Computed values

r²SCAN+rVV10 predicts that C6H15N3O10P2 in P21 has a ΔE_hull of 99 meV per atom, an atomization energy per atom of 4.58 eV per atom and a density of 1.82 g/cm3.

vdW-DF2 gives L12 Ni₃Co in Pm3̄m an electronic DOS in a window of about ±0.4 eV centered on the Fermi energy of 1.368 states/eV per atom, a spin polarization ratio near the Fermi energy of -75.83 % and a maximum site-projected spin moment of 1.646 Bohr magnetons. In experiments on Ni3Co (alloy, Fm-3m), the ordered moment is 1.9 μB (for Co, neutron diffuse scattering).

DD-r²SCANH gives rhenium substituting for tantalum (Re_Ta) in Sr₂ScTaO₆ in C2/m (1/4 substitution) a calculated energy of the lowest unoccupied state relative to the highest occupied state of 2.395 eV, a net spin magnetisation per cell of 2 Bohr magnetons and a maximum site-projected spin moment of 1.104 Bohr magnetons.

r²SCAN with HSE06 band edges gives antisite sodium on the rubidium sublattice (Na_Rb) in Rb₂NaHoF₆ in I4/m (remark: 4f levels left out) a (+/0) defect level above the top of the valence band of 2.12 eV, a (+/0) defect level below the bottom of the conduction band of 6.77 eV, a (0/-) defect level above the top of the valence band of 8.57 eV and a (0/-) defect level below the bottom of the conduction band of 0.32 eV.

r²SCAN+rVV10 with HSE06 band edges gives Zn₂SnO₄ (010) (Imma) [spinel (110)] on a ZnGa₂O₄ (110) (Fd3̄m) substrate a VBO (Zn₂SnO₄ − ZnGa₂O₄) of 1.74 eV and a CBO (Zn₂SnO₄ − ZnGa₂O₄) of 0.140 eV.

hybrid DFT (HSE06) predicts that antisite lanthanum on the aluminum sublattice (La_Al) in rhombohedral perovskite LaAlO₃ has a (2+/0) defect level above the top of the valence band of 1.06 eV and a (2+/0) defect level below the bottom of the conduction band of 4.37 eV.

DFT (r2SCAN) predicts that NbCu₄ in C2/m has a density of 8.96 g/cm3, an E_hull (compound itself excluded from the hull) of 61 meV per atom, an atomization energy per atom of 4.35 eV per atom and an electronic DOS g(E_F) of 0.42 per eV per atom.

r²SCAN+rVV10 predicts that WMo₃Te₂S₆ in P6̄m2 (at a temperature of 300 K) (remark: metallic, and in good metals electrons carry most of the heat; the lattice part leaves out scattering by electrons, so may be too high) has a lattice thermal conductivity of 51 W/m-K, an isotopically pure κ_ph of 63 W/m-K, a phonon thermal conductivity for a grain size of 100 nm of 20 W/m-K, a lattice contribution to the thermal diffusivity of 28 mm²/s, an isochoric heat capacity per unit volume of 1.83 MJ/(m³ K) and a heat-capacity-weighted relative anharmonic linewidth (% of phonon frequency) of 0.28.

DFT (r2SCAN) predicts that ScNiAlN in P4/nmm has a ΔE_f of -1.05 eV per atom.

DFT (r2SCAN) gives YRh₄GaSn₂ in R3̄m an ε_2^inter(0.5 eV) of 52, an ε_2^inter(0.75 eV) of 38, an ε_2^inter(1 eV) of 29, an ε_2^inter(1.25 eV) of 27, an ε_2^inter(1.5 eV) of 19 and an ε_2^inter(2 eV) of 13.

r²SCAN+rVV10 predicts that a Mo (100) (Im3̄m)/LaPd₃ (100) (Pm3̄m) junction has a work of separation of 4.03 J/m^2, a minimum atom–atom distance between film and substrate of 2.59 angstrom and a V_CPD of -0.643 eV.

DFT (r2SCAN) gives BaSrMnZn2As2O2 in I4mm a d_NN(Mn–O) of 2.09 angstrom, a d_NN(Zn–As) of 2.55 angstrom, a d_NN(Sr–O) of 2.61 angstrom and a d_NN(Ba–O) of 2.78 angstrom.

hybrid DFT (HSE06) predicts that Ca₃CdCl₈ in R3̄m has a calculated VBM–CBM gap of 5.21 eV.

r²SCAN+U+rVV10 shifted to the HSE06 gap predicts that K₂WOCl₅ in I4mm has a n(0) of 1.88, a clamped-ion dielectric permittivity ε(∞) of 3.53, an optical constant n at 589 nm of 1.95, a long-wavelength refractive-index anisotropy of 0.037, a birefringence at 589 nm of 0.041 and a constringence of 15.

DFT (r2SCAN) predicts that Ba3TaN3Cl2 in P63cm has a compression modulus of 58 GPa.

DFT (r2SCAN) predicts that Cs3KTc2O8 in C2/m has an effective DOS N_v (T = 300 K) of 3.4e+20 cm^-3 and a valence-band separation E_v1 − E_v2 within the VBM spin channel of 0.02 eV.

r²SCAN with HSE06 band edges predicts that a nitrogen self-interstitial (Nᵢ) in c-Zr₃N₄ (atomic chemical potentials pinned by the products of host decomposition) (remark: further charges may be stable) has an energy of formation for net charge +1 with the electron chemical potential at the VBM of 3.21 eV, an energy of formation for net charge 0 with the electron chemical potential at the VBM of 3.80 eV and an energy of formation for net charge -1 with the electron chemical potential at the VBM of 4.46 eV.

hybrid DFT (HSE06) predicts that Li₂ZnSiS₄(100) surface in I4̄ (film thickness 8.3 Å) has a surface ionization potential of 6.94 eV.

hybrid DFT (HSE06) gives MgCd₅S₂Te₄ in P3m1 (P = 6 GPa) a calculated minimum vertical band gap of 1.141 eV.

r²SCAN+rVV10 predicts that monolayer WTe₂ stacked on monolayer MoSi₂N₄ has an interlayer binding energy of 19.04 meV/Å², an interlayer spacing of 3.621 angstrom and an interface dipole Δ of 0.132 eV.

r²SCAN+SOC predicts that KTiVF₆ in C2/c has an orbital moment μ_L of Ti with magnetisation parallel to [1 0 2̄] of -0.006 Bohr magnetons, an orbital moment μ_L of V with magnetisation parallel to [1 0 2̄] of -0.028 Bohr magnetons, an orbital moment μ_L of Ti for spins parallel to [1 0 0.12] of -0.020 Bohr magnetons and an orbital moment μ_L of V for spins parallel to [1 0 0.12] of -0.026 Bohr magnetons.

DFT (r2SCAN) predicts that Ti5Ru6Zn in Immm has a volume-specific absorption cross-section σ_abs/V of a small sphere in H₂O (400–700 nm) of 6.8 μm²/μm³ and a volume-specific absorption cross-section σ_abs/V of a small sphere in H₂O (700–1350 nm) of 3.5 μm²/μm³.

hybrid DFT (HSE06) gives CaMg₄S₅ in C2/m a clamped-ion dielectric permittivity ε(∞) of 4.90, a n of 2.21, a n_max − n_min of 0.005, a below-gap reflectance of 0.143 and an electronic polarizability α_e of 25.2 Å³ per formula unit.

hybrid DFT (HSE06) predicts that a neutral vacancy on the selenium sublattice (V_Se) (site 4 of 4) in NaCr₅Se₈ in C2/m (28-atom cell, chemical potentials of the pure elements) (remark: doubtful: it includes the strain energy of another functional's geometry) has a defect formation energy of 1.74 eV.

DFT (r2SCAN) gives Hf₂V₃Ru in R3̄m a bandgap calculated with spin–orbit coupling (SOC) of 0.00 eV.

DFT (r2SCAN) predicts that MnNi₂Ge₃ in Cmmm has a bare plasma frequency ω_pl of 4.05 eV, a Fermi velocity v_F (rms) of 4.07 ×10⁵ m/s, a resistivity–mean free path product (ρλ) of 13.8 ×10⁻¹⁶ Ω m², a ħω_p,min of 2.24 eV, a max. plasma freq. of 6.04 eV and a ρλ product along the best axis of 6.88 ×10⁻¹⁶ Ω m².

r²SCAN with HSE06 band edges gives nitrogen substituting for oxygen (N_O) in Fr₂ZrW₃O₁₂ in C2 (on the 4c site with fractional coordinates (0.13, 0.69, 0.69)) a 0–0 transition energy for electron capture starting from charge state 0 of 2.58 eV, a reorganization energy for electron capture by the q = 0 defect of 1.15 eV, a mean phonon energy of the q → q − 1 electron-capture transition with q = 0 of 68 meV, a lower bound on the electron–phonon coupling strength (Huang–Rhys S) for electron capture at defect charge 0 of 17.0, a classical barrier for electron capture by multiphonon emission at a center of charge 0 of 0.44 eV and an E_em (radiative e⁻ capture, initial charge 0) of 1.42 eV.

DFT (r2SCAN) gives Ba2Si in Pnma (at 300 K) a lattice thermal conductivity of 1.1 W/m-K, an isotopically pure κ_ph of 1.1 W/m-K, a phonon thermal conductivity for a grain size of 100 nm of 0.83 W/m-K, a lattice contribution to the thermal diffusivity of 1.0 mm²/s, an isochoric heat capacity per unit volume of 1.04 MJ/(m³ K) and a heat-capacity-weighted relative anharmonic linewidth (% of phonon frequency) of 2.6.

r²SCAN+rVV10 predicts that Ba4BiTe3 in Pm-3m has a volume-specific absorption cross-section σ_abs/V of a small sphere in H₂O (400–700 nm) of 5.6 μm²/μm³ and a volume-specific absorption cross-section σ_abs/V of a small sphere in H₂O (700–1350 nm) of 2.4 μm²/μm³.

DFT (r2SCAN) predicts that Mn₂NiPd₉ in P4/mmm has a d_NN(Ni–Pd) of 2.70 angstrom, a distance between nearest palladium atoms of 2.70 angstrom and a d_NN(Mn–Pd) of 2.74 angstrom.

r²SCAN+D3(BJ) gives MgCd₂S₂Se in I4̄m2 a reciprocal of the direction-averaged inverse hole effective mass of 0.446 m₀.

r²SCAN+SOC gives Sr₄AlNbO₈ in P2₁/c a spin splitting ΔE_VB of 0.00 meV, a valence-band spin-splitting coefficient α of 0.00 eV Å, a spin splitting Δ_CB of 0.00 meV and a spin-splitting coefficient α_CB of 0.00 eV Å.